We ran r2SCAN+U on K2PbUBr8 in P2/m, No. 10 and found that its ΔE_f is -1.58 eV/atom. When berthierite (FeSb2S4) in Pnma is calculated with PBE+D3, the ΔE_f is -0.32 eV/atom. As measured, FeSb2S4 (Pnma) has a formation enthalpy of -256.2 kJ/mol (298.15 K, critical compilation of equilibrium and calorimetric data). When monoclinic sodium antimony disulfide in C2/c, No. 15 is calculated with r2SCAN+rVV10, the ΔE_f is -0.81 eV/atom. We ran r²SCAN on MgIn3Ga4 in C2/m and found that its ΔE_f is 0.04 eV/atom. We ran r2SCAN+rVV10 on NiCoTe3 in P312, No. 149 and found that its ΔE_f is -0.19 eV/atom. We ran r²SCAN on VRu2Zn in Cmcm, No. 63 and found that its ΔE_f is -0.28 eV/atom. We ran r²SCAN on V5PtC2 in Immm, No. 71 and found that its ΔE_f is -0.53 eV/atom. We ran r2SCAN+rVV10 on TaTiCrRu in P4mm, No. 99 (remark: doubtful: it includes the strain energy of another functional's geometry) and found that its ΔE_f is -0.34 eV/atom. When NiIrCu6 in P4/mmm, No. 123 is calculated with PET-OMat-S (machine-learned potential), the ΔE_f is 0.07 eV/atom. When Y5Pd2 in C2/c, No. 15 is calculated with r²SCAN, the ΔE_f is -0.53 eV/atom. We ran r²SCAN on KBaP in F-43m, No. 216 and found that its ΔE_f is -0.87 eV/atom. We ran r²SCAN on FePt5Ga2 in Cmmm, No. 65 and found that its ΔE_f is -0.50 eV/atom. When ScSbS3 in P21/m, No. 11 is calculated with r2SCAN+D4, the ΔE_f is -1.22 eV/atom. When TiZrCr in Imma, No. 74 is calculated with r²SCAN, the ΔE_f is 0.19 eV/atom. We ran WC on LaZnAl in P-6m2 and found that its ΔE_f is -0.39 eV/atom. When TiVI6 in R3, No. 146 is calculated with r²SCAN, the ΔE_f is -0.86 eV/atom. When Ba8Ir4Al3Ga in R3m, No. 160 is calculated with PBEsol, the ΔE_f is -0.37 eV/atom. We ran MACE-MPA-0 (machine-learned potential) on KCd2InTe2Se2 in Fmm2 and found that its ΔE_f is -0.63 eV/atom. We ran r2SCAN+rVV10 on BS2F3 in C2/c, No. 15 and found that its ΔE_f is -1.95 eV/atom. We ran r2SCAN+rVV10 on Tl5AcSe4 in C2/m, No. 12 and found that its ΔE_f is -0.89 eV/atom. When CsRbCa2As2 in P4mm, No. 99 is calculated with HSE06, the ΔE_f is -0.95 eV/atom. When V4W in R-3m, No. 166 is calculated with r²SCAN, the ΔE_f is -0.04 eV/atom. We ran r²SCAN on La2Cu3Ga5 in P-4m2, No. 115 and found that its ΔE_f is -0.48 eV/atom. When K3Mn(CO3)(PO4) in P21/m is calculated with r2SCAN+U, the ΔE_f is -2.27 eV/atom.